First-principles data

compound & space group & case & functional & remark & result & expt. \\
\hline
TaIrAl intermetallic & P-62m, hexagonal & substitutional Ni on the Ir site (next to 6 Al, 2 Ir and 3 Ta), 1 of 9 replaced & v2-sregTM & - & density of states within about 0.4 eV of the Fermi level 0.481 states/eV per atom & - \\
Zr4GeSi3 & Pm & - & r2SCAN meta-GGA & - & permittivity at 633 nm (ε1) 0.67; permittivity at 633 nm (ε2) 19 & - \\
BaZn2(PO4)2 & P2_1/c, monoclinic & substitutional Dy on the Ba site & r²SCAN with HSE06 band edges & - & unpaired electrons outside 4f shells (charge +1) 0.00; unpaired electrons outside 4f shells (charge 0) 1; unpaired electrons outside 4f shells (charge -1) 0.00 & - \\
NaCaB5O6(OH)6·5H2O & P-1, triclinic & - & revTPSS & - & volume 8.7 Å³/atom & volume 8.61 Å³/atom (diffraction) \\
Pt3CuZn2 intermetallic & P4/mmm, tetragonal & - & r2SCAN meta-GGA & - & interband ε2 (3 eV) 11; interband ε2 (5 eV) 5.6 & - \\
TaOIBrCl & C2/m & - & r²SCAN+rVV10 & - & field gradient Vzz (Br) -26.7 ×10²¹ V/m²; field gradient's asymmetry (Br) 0.24; quadrupole coupling size (Br) 199 MHz; highest NQR line (Br) 101 MHz; field gradient Vzz (Cl) 7.56 ×10²¹ V/m²; field gradient's asymmetry (Cl) 0.77 & - \\
dolomite CaMg(CO3)2 & R-3 & temperature: 300 & HSE06 hybrid DFT & - & lattice thermal conductivity along c at 300 K by the Boltzmann equation in HSE06 6.18 W/(m K) & thermal conductivity 4.3 W/(m K) (dolomite, single crystal, along c, 298 K) \\
rubidium thallium protactinium chloride RbTl2PaCl8 & P2/m, monoclinic & - & r²SCAN+rVV10 & - & electron density of states mass 23 m_e; effective density of conduction states at 300 K 2.7e+21 per cm³; distance to the next conduction band 0.20 eV; hole mass 7.3 m_e; hole density of states mass 9.8 m_e; effective density of valence states at 300 K 7.7e+20 per cm³ & - \\
Mo2Ru4AgAl & R-3m & - & r2SCAN meta-GGA & - & density 10.50 g/cm³; mean distance to the nearest neighbour 2.586 Å; lattice constant a 4.336 Å; lattice constant c 21.31 Å; mean distance from the Ag site to its 14 nearest neighbours 2.858 Å & - \\
thallium cerium yttrium selenide Tl3Ce2YSe6 & C2/m, monoclinic & - & r²SCAN+rVV10 shifted to the HSE06 gap & - & computed onset above band gap 0.49 eV; onset of direct absorption at 10 per μm 4.34 eV; direct absorption at 589 nm 0.00 per μm; efficiency of an ideal solar cell 0.5 μm thick by direct absorption 6.9 % & - \\
MoTeSe & R3m, rhombohedral & T/K = 300 & r²SCAN+rVV10 & - & median speed (heat carriers along the best direction) 2.2 km/s; median lifetime (heat carriers along the best direction) 30 ps & - \\
Pmn2_1 WTe2(001)/Amm2 BaTiO3(010) interface & - & - & r²SCAN+rVV10 & this method failed a lab check: work of separation & work of separation 0.32 J/m² & - \\
LaYCo2Ge2C & Cm, monoclinic & - & r2SCAN meta-GGA & - & net magnetic moment 0.00 μB/atom & - \\
CrCo2Ir intermetallic & Amm2, orthorhombic & - & r²SCAN + spin-orbit coupling & - & magnetic anisotropy constant 3.29 MJ/m³; magnetic anisotropy energy 0.34 meV per magnetic atom; magnetic anisotropy field 39 T; magnetic hardness parameter 9.57; bound on the energy product 9 kJ/m³; spin magnetisation 0.21 T & - \\
Pd(NH3)4Cl2·4NH3 & P2_1/c, monoclinic & - & HSE06 hybrid DFT & - & computed least direct gap 5.30 eV; computed band gap with spin-orbit coupling 5.24 eV & - \\
TlCdRhCl6 & P312 & +0.5% biaxial strain in the (10-10) plane & HSE06 hybrid DFT & - & computed band gap 3.29 eV & - \\